Simulation summary

As measured, BaAu (Pnma) has a volume of 32.83 Å³/atom (diffraction). At the r2SCAN level, BaAu (space group Pnma) shows a volume of 33.4 Å³ per atom.
At the PBEsol level, YSO (space group Cmce) shows a volume of 16.1 Å³ per atom.
At the r2SCAN level, Zr3N (space group R-3c) shows a volume of 18.3 Å³ per atom.
According to r²SCAN+D3(BJ), TlGaSSe (space group R3m) has a volume of 25.6 Å³ per atom.
At the r²SCAN+rVV10 level, FrCoP (space group C2/m) shows a volume of 30.8 Å³ per atom.
When CuS (P63/mmc) is measured, the volume is 16.96 Å³/atom (295 K, diffraction). At the MACE-MPA-0 (machine-learned potential) level, CuS (cupric sulfide) (space group P4<sub>2</sub>/mmc) shows a volume of 18.0 Å³ per atom.
At the r2SCAN level, VFe<sub>3</sub>Ir<sub>12</sub> (space group P4/mmm) shows a volume of 13.8 Å³ per atom.
According to r2SCAN, Ba<sub>2</sub>CaY<sub>2</sub>C<sub>3</sub> (space group P2<sub>1</sub>/m) has a volume of 30.8 Å³ per atom.
According to r2SCAN, SrCdZnO<sub>3</sub> (space group P2<sub>1</sub>/m) has a volume of 13.4 Å³ per atom.
According to r²SCAN+rVV10, C<sub>28</sub>H<sub>22</sub>Cl<sub>4</sub>N<sub>2</sub>Pt (space group P-1) has a volume of 11.8 Å³ per atom.
According to r2SCAN, Co<sub>4</sub>SbTe<sub>3</sub> (space group P6<sub>3</sub>/mmc) has a volume of 18.5 Å³ per atom.
At the PBEsol level, ordered Cd<sub>0.5</sub>Zn<sub>0.5</sub>Sn<sub>0.5</sub>Ge<sub>0.5</sub>Se<sub>2</sub> (space group Pm) shows a volume of 25.2 Å³ per atom.
According to r2SCAN, Ba2Sr (space group Immm) has a volume of 63.5 Å³ per atom.
At the r2SCAN level, Cu<sub>3</sub>Mn<sub>4</sub>S<sub>8</sub> (space group Cm) shows a volume of 17.7 Å³ per atom.
According to r2SCAN, LaMg11Pt (space group C2/m) has a volume of 22.5 Å³ per atom.
At the PBEsol level, Ga2 Ge1 Rb2 Si1 (space group P-6m2) (+3% (0001) biaxial strain) shows a volume of 30.5 Å³ per atom.
According to SCAN+rVV10, VMo<sub>2</sub>Si<sub>3</sub>C<sub>6</sub> (space group P3m1) (remark: doubtful: the cell isn't fully relaxed) has a volume of 11.2 Å³ per atom.
As measured, Ru (P63/mmc) has a volume of 13.55 Å³/atom (diffraction). At the GFN1-xTB (tight binding) level, fcc ruthenium metal shows a volume of 14.0 Å³ per atom.
At the r²SCAN+rVV10 level, CsRb<sub>2</sub>InCl<sub>6</sub> (space group P2<sub>1</sub>/c) shows a volume of 33.1 Å³ per atom.
According to HSE06+D3, Rb<sub>2</sub>Cd<sub>3</sub>SnP<sub>4</sub> (space group Cm) has a volume of 25.7 Å³ per atom.
According to PET-OMat-S (machine-learned potential), Ta6NiPt3 (space group Amm2) (+0.75% biaxial strain in the (100) plane) has a volume of 17.0 Å³ per atom.
According to LDA, FeGa2 (space group Fm-3m) (remark: not the ground state; doubtful) has a volume of 14.4 Å³ per atom.
At the r²SCAN+rVV10 level, Sr<sub>2</sub>IrGa (space group R3m) shows a volume of 32.4 Å³ per atom.
Measurements on NaSr3Be3(BO3)3F4 (R3m) find a volume of 11.38 Å³/atom (93 K, diffraction). At the r2SCAN level, NaSr<sub>3</sub>Be<sub>3</sub>(BO<sub>3</sub>)<sub>3</sub>F<sub>4</sub> (space group R3m) shows a volume of 11.6 Å³ per atom.